First-principles data

[rev-vdW-DF2] Ge2SeTe [Pmn21]: calculated band gap Eg = 0.2 eV
[r²SCAN shifted to the HSE06 gap] RaSnO3 [Pm-3m]: direct optical absorption coefficient α at λ = 589 nm = 0.00 per μm, photovoltaic efficiency limit of a 0.5 μm film from direct optical transitions = 15.6 %
[r2SCAN] C₂MgSbSc₄ [P6̄m2, #187]: mean imaginary dielectric constant ε₂ due to interband transitions at wavelengths of 800 to 2500 nm = 38
[r²SCAN+U+rVV10] BiCrO₄ [P2/c, #13]: elastic stiffness constant C11 = 98.0 GPa, elastic stiffness constant C12 = 59.6 GPa, elastic stiffness constant C13 = 54.9 GPa, elastic stiffness constant C22 = 85.3 GPa, elastic stiffness constant C23 = 50.5 GPa, elastic stiffness constant C33 = 158 GPa
[r²SCAN+rVV10] titanium disilicide (010) (Fddd) grown on tetragonal lead chlorofluoride (001) (remark: this method failed a lab check: work of separation): work of separation = 0.49 J m-2
[r2SCAN] rock-salt CrN [Fm3̄m, #225]: elastic shear modulus = 193 GPa, Young's modulus of elasticity = 467 GPa [measured: Young's modulus = 400 GPa (298 K)]
[PBEsol] YRu2GeP [I4mm], neutral Y vacancy, 25-atom cell: mean density of states in a window of roughly ±0.4 eV centred on EF = 0.452 states/eV per atom
[r2SCAN] Al₃Ir [P6₃/mmc, #194], neutral aluminum monovacancy, 4f (1/3, 2/3, z) with z = 0.58, Al-rich chemical potentials: formation enthalpy = -0.6 eV
[HSE06] O₂W [Fm3̄m, #225]: mean density of states in a window of roughly ±0.2 eV centred on EF = 1.278 states/eV per atom, average Fermi velocity = 2.459 10⁵ m/s
[r²SCAN+rVV10] AcNaS₄Sr₂ [P2/m, #10]: zz component of the Na electric-field-gradient tensor in its principal axis system = 0.029 ×10²¹ V/m², EFG asymmetry (Na) = 0.14, magnitude of e²qQ/h at the Na site = 0.074 MHz, Na NQR frequency ν_NQR (highest line) = 0.037 MHz, zz component of the Ac electric-field-gradient tensor in its principal axis system = -12.8 ×10²¹ V/m², EFG asymmetry (Ac) = 0.24
[r2SCAN] AsBaF [Cmcm, #63]: unit cell dimension a = 4.486 angstrom, b-axis lattice constant = 14.78 angstrom, unit cell dimension c = 4.365 angstrom, volumetric mass density = 5.307 g/cc, nearest-neighbor distance averaged over all atoms = 2.599 angstrom
[r²SCAN with HSE06 band edges] double perovskite O₆Sr₂TaY, oxygen monovacancy, 4e position (0.18, 0.02, 0.27), grown under conditions most conducive to this defect (remark: further charges may be stable): ΔHf (EF = E_VBM + Eg/2) = -0.75 eV
[r2SCAN] Zr9Pt11 [I4/m]: L* = 74, a* = 3, CIE b* = 2, C* = 3
[r²SCAN + SOC] Cl₂La₃Si₃ [C2/m, #12] (remark: The undoped crystal's own electrons and holes change the coefficient by 10 μV/K or more up to 10²¹ per cm³ at 300 K, up to 10²¹ at 600 K and up to 10²¹ at 900 K, and the second set's often at heavier doping and lower temperature too. Those values, of which some even have their sign reversed, hang on the overlap, and on giving electrons and holes the same relaxation time. r2SCAN can close a real gap. HSE06 gives these bands no gap): Seebeck coefficient α (undoped, direction of maximum σ, T = 300 K) = -14 μV K⁻¹, Seebeck coefficient α (undoped, direction of maximum σ, T = 600 K) = -25 μV K⁻¹, Seebeck coefficient α (undoped, direction of maximum σ, T = 900 K) = -33 μV K⁻¹, thermopower S at 300 K (undoped, direction of second-highest electrical conductivity) = 27 μV K⁻¹, thermopower S at 600 K (undoped, direction of second-highest electrical conductivity) = 13 μV K⁻¹, thermopower S at 900 K (undoped, direction of second-highest electrical conductivity) = -17 μV K⁻¹
[HSE06] HfO₄Si [I4₁/amd, #141], oxygen-site fluorine adjacent to an oxygen monovacancy: charge-state transition level (3+/+) referenced to the VBM = 3.23 eV, charge-state transition level (3+/+) under the CBM = 4.01 eV, charge-state transition level (+/-) referenced to the VBM = 5.62 eV, charge-state transition level (+/-) under the CBM = 1.62 eV, charge-state transition level (-/2-) referenced to the VBM = 6.22 eV, charge-state transition level (-/2-) under the CBM = 1.02 eV
[optB88-vdW] CoAg2NiAl4 [Pmmm]: net spin moment = 0.0 μB/atom
[r²SCAN+rVV10 with HSE06 band edges] hexagonal AuSn(101̄1) on scheelite zirconium germanate (112) (remark: this method failed a lab check: a barrier's change between two metals on one substrate): barrier height ΦBn = 2.33 eV, barrier height ΦBp = 3.49 eV
[B3LYP] BaCa7Zn24O32 [P1], no spin: volumetric mass density = 4.73 g/cc
[HSE06] trirutile CrO₆Ta₂ [P4₂/mnm, #136]: calculated bandgap Eg for a single spin orientation = 4.84 eV
[HSE06 + SOC] In0.375Al0.625As0.625P0.375/GaAs on AlAs0.8125P0.1875(001): band offset CBM(GaAs) − CBM(In₀.₃₇₅Al₀.₆₂₅As₀.₆₂₅P₀.₃₇₅) = -0.107 eV, band offset VBM(In₀.₃₇₅Al₀.₆₂₅As₀.₆₂₅P₀.₃₇₅) − VBM(GaAs) = -0.414 eV, calculated Eg(In₀.₃₇₅Al₀.₆₂₅As₀.₆₂₅P₀.₃₇₅) = 1.85 eV, calculated Eg(GaAs) = 1.32 eV
[HSE06] ClCuI₂ [P2₁/m, #11]: calculated band gap Eg = 1.6 eV
[r2SCAN] C₂CuInNb₄ [P6̄m2, #187]: minimum niobium–carbon bond distance d_min = 2.18 angstrom, minimum niobium–copper bond distance d_min = 2.72 angstrom, minimum niobium–indium bond distance d_min = 3.04 angstrom
[MGGAC] 2H-SnS2 [P-3m1]: calculated smallest valence-to-conduction band gap at the same k-point = 2.799 eV [measured: smallest direct gap = 2.88 eV (optical measurement)]
[r2SCAN] C₃InTa₄ [P6₃/mmc, #194]: Drude plasma frequency = 3.39 eV, Fermi-surface rms average of vF = 4.14 ×10⁵ m/s, ρλ = 19.8 ×10⁻¹⁶ Ω m², minimum plasma frequency = 2.50 eV, maximum Drude plasma frequency = 3.76 eV, ρ0λ along the best axis = 16.3 ×10⁻¹⁶ Ω m²
[r2SCAN] Ge₆LaRu₄ [I4̄2m, #121]: N(EF) = 0.47 per eV per atom
[r²SCAN+rVV10 with HSE06 band edges] 3C-Ag(111) on cubic gallium phosphide (110), coincidence cell 3 (remark: this method failed a lab check: a barrier's change between two metals on one substrate): barrier height ΦBn = 1.35 eV, barrier height ΦBp = 0.858 eV [measured: Ag on GaP: Schottky barrier for electrons = 1.2 eV (300 K, n-type; average where reported values spread)]
[r2SCAN] BeH₄Na₂ [Pnma, #62]: zz component of the Be electric-field-gradient tensor in its principal axis system = -0.082 ×10²¹ V/m², EFG asymmetry (Be) = 0.74, magnitude of e²qQ/h at the Be site = 0.105 MHz, Be NQR frequency ν_NQR (highest line) = 0.057 MHz
[r²SCAN+rVV10] S₂Se₂SnZr, two-dimensional structure, under an in-plane biaxial strain of +1% (remark: doubtful): electron affinity = 6.3 eV
[RPBE] (101̄0) hexagonal Laves phase Co₂Mg surface (remark: on (10−10), next to Co and Mg): dissociative adsorption barrier of gas-phase N₂ (RPBE) = 1.25 eV, RPBE activation energy for N₂* dissociation = 1.76 eV, RPBE energy of the N₂ dissociation transition state relative to the gas-phase molecule and clean surface = 1.25 eV, E_ads(dissociated N₂, adjacent fragments, RPBE) = -0.12 eV
[r²SCAN+rVV10] RbSe₂Tb [R3̄m, #166]: bulk modulus B0 = 42 GPa
[r²SCAN with HSE06 band edges] delafossite CuScO2 [R-3m], Zr on Sc's site, in the growth that favours it most (remark: further charges may be stable): ΔHf (EF = E_VBM + Eg/2) = 1.47 eV
[r2SCAN] Rh on 3C-SiC(110): interface energy per unit area = 0.76 J m-2